Simulation summary

ScH2Cl3 (P6_3/mmc) by r2SCAN+rVV10 shifted to the HSE06 gap => RI at 589 nm (polarization ⊥ c) 1.70, refractive index nc at 589 nm 1.82
rubidium promethium thulium selenide Rb3Pm2TmSe6 (C2/m) by r2SCAN+rVV10 shifted to the HSE06 gap => RI (λ = 589 nm, ⊥ ab plane) 2.31, refractive index n along [010] at λ = 589 nm 2.47, refractive index at 589 nm for light polarized along a 2.47
Sr2VO4Cl (Pbcm) by r2SCAN shifted to the HSE06 gap => refractive index at 589 nm for light polarized along a 1.88, refractive index n along [010] at λ = 589 nm 1.84, refractive index nc at 589 nm 1.86
Y2Ga3Al3(BO3)8 (P1) by r2SCAN shifted to the HSE06 gap => refractive index at 589 nm at 31° to the c axis 1.71, refractive index for 589 nm light polarised at an angle of 25° to the b-axis 1.78, 589 nm refractive index along an indicatrix axis inclined at 43° to a 1.78
sodium aluminum antimonide Na7Al2Sb5 (P2_1/m) by r2SCAN+rVV10 shifted to the HSE06 gap => refractive index at 589 nm at 14° to the c axis 3.60, 589 nm refractive index along an indicatrix axis inclined at 14° to a 3.75, refractive index n along [010] at λ = 589 nm 3.99
Rb2Pd3Se4 (Fmmm) by r2SCAN+rVV10 shifted to the HSE06 gap => refractive index at 589 nm for light polarized along a 3.11, refractive index n along [010] at λ = 589 nm 3.21, refractive index nc at 589 nm 3.93
Mg3ZnO4 (R-3m) by r2SCAN shifted to the HSE06 gap => RI at 589 nm (polarization ⊥ c) 1.78, refractive index nc at 589 nm 1.79
NaNO2 (Imm2) by r2SCAN shifted to the HSE06 gap => refractive index at 589 nm for light polarized along a 1.37, refractive index n along [010] at λ = 589 nm 1.81, refractive index nc at 589 nm 1.46 [observed: refractive index 1.34 (orthorhombic, single crystal, least principal value), refractive index 1.4125 (single crystal, along c, minimum deviation)]
cadmium uranium titanium oxide CdUTiO6 (P-31c) by r2SCAN shifted to the HSE06 gap => RI at 589 nm (polarization ⊥ c) 2.34, refractive index nc at 589 nm 2.06
BaC2O4·2H2O (P2_1/c) by r2SCAN+rVV10 shifted to the HSE06 gap => refractive index at 589 nm at 38° to the c axis 1.53, 589 nm refractive index along an indicatrix axis inclined at 22° to a 1.63, refractive index n along [010] at λ = 589 nm 1.74
CaMoO4 (C2/m) by r2SCAN shifted to the HSE06 gap => 589 nm refractive index along an indicatrix axis inclined at 35° to a 1.86, refractive index n along [010] at λ = 589 nm 1.88, refractive index at 589 nm at 49° to the c axis 1.90 [observed: CaMoO4 (powellite, I41/a): refractive index 1.967 (at 589 nm, in the basal plane)]
cerium holmium sulfide CeHo3S6 (P2_1/m) by r2SCAN shifted to the HSE06 gap => refractive index for 589 nm light polarised at an angle of 45° to the b-axis 2.42, 589 nm refractive index along an indicatrix axis inclined at 41° to a 2.49, refractive index at 589 nm at 36° to the c axis 2.51